Calculated properties

1. Sr4MgRe2O12 in No. 166: HSE06 computed smallest direct gap 3.26 eV
2. Tl2TiO3 in Pnma: HSE06 computed smallest direct gap 2.95 eV
3. rock salt LiBr in No. 225: r2SCAN0 computed smallest direct gap 7.47 eV, density ρ 3.53 g/cc, energy relative to competing phases 7 meV atom⁻¹; vs expt.: optical gap = 7.2 eV (lowest absorption peak), density = 3.464 g/cm³ (298 K, given as specific gravity)
4. La2GeI2 in No. 164: HSE06 computed smallest direct gap 0.74 eV
5. LaScS3 in Pnma: HSE06 computed smallest direct gap 2.79 eV
6. TaOF3 in Cmcm: HSE06 computed smallest direct gap 4.85 eV
7. K2PdO3 in No. 12: PBE computed smallest direct gap 0.62 eV
8. Ag2BiTeI3 in No. 6: HSE06 computed smallest direct gap 2.08 eV